Calculated properties

compound, symmetry, case, theory, volume per atom [Å³/atom], measured
Na2CO3, P63/mmc, -, SevenNet-l3i5+D3(BJ) (machine-learned potential), 12.2, Na2CO3 (C2/m): volume 11.52 Å³/atom (diffraction)
NbIBrCl₂, Immm, -, r²SCAN+rVV10, 28.7, -
HfFeZn11, C2/m, -, r2SCAN, 14.3, -
HgRhSi2, P4/nmm, -, r²SCAN+SOC, 16.3, -
CuAu-ordered copper indium disulfide, -, -, r2SCAN, 21.2, CuInS2 (I-42d): volume 21.20 Å³/atom (diffraction)
YZrGe₄, Amm2, -, r2SCAN, 19.8, -
InCu₇O₄, C2/m, -, r2SCAN, 14.2, -
SrIrPdGa₂, I4̄m2, -, r2SCAN, 19.4, -
ZnTe, P6422, -, HSE06+D3, 24.7, ZnTe (F-43m): volume 28.08 Å³/atom (diffraction)
Fe6CoGe, R-3m, -, r2SCAN, 11.8, -
ZrScCu₄Ag₆, Pmn2₁, 2 + 2 superlattice, MACE-MPA-0 (machine-learned potential), 16.7, -
Ti₅In₂Bi, I4/mmm, -, r2SCAN, 19.0, -
Ba2Bi3, Immm, no spin, r2SCAN, 39.4, "Ba2Bi3 (Immm): volume 38.43 Å³/atom (293 K, diffraction)"
perovskite CuSeO3, Pnma, -, r2SCAN, 11.8, CuSeO3 (P-1): volume 13.20 Å³/atom (diffraction)
LuGa₃O₆, P2₁/c, -, r2SCAN, 11.7, -
TiCo₄Cu, F4̄3m, -, PET-OMat-S (machine-learned potential), 12.0, -
KVN2, Fd-3m, -, HSE03, 17.1, -
InGa5P2Sb4, P3m1, +1.5% biaxial strain in the (0001) plane, PBEsol, 27.2, -
Sr₂Au₃Si, Pmm2, -, r2SCAN, 24.8, -
HfPtS₄, P3̄m1, +2% biaxial strain in the (0001) plane, LDA, 19.6, -
AgHg₂InS₄, I4̄2m, -, r2SCAN, 25.4, -
SrSn(PO4)2, C2/m, -, r2SCAN, 13.3, "SrSn(PO4)2 (C2/c): volume 13.23 Å³/atom (293 K, diffraction)"
TaAgAl, I4mm, -, HSE06, 16.7, -
calcium iridate (CaIrO₃), P6₃22, at 2 GPa, LDA, 12.8, CaIrO3 (Cmcm) at ambient pressure: volume 11.34 Å³/atom (diffraction)
Hf₄AlP, I422, -, PBEsol, 18.3, -
Nb₅Ni, P4/mmm, -, PET-OMat-S (machine-learned potential), 17.1, Nb5Ni (Fd-3m): volume 16.44 Å³/atom (diffraction)
CuIrS₂, P2/m, -, r2SCAN, 16.8, -
Sc₂Au₂CuAg, I4/mmm, -, PET-MAD-S 1.6 (machine-learned potential), 17.7, -
Nb3WB4, Pm, -, r2SCAN, 11.1, -
Ti₅W, P6/mmm, -, r2SCAN, 16.6, -
ScNi₂Zn, Immm, -, PBEsol, 13.1, -
MgPbSn₄Se₆, P2/m, -, LDA, 25.2, -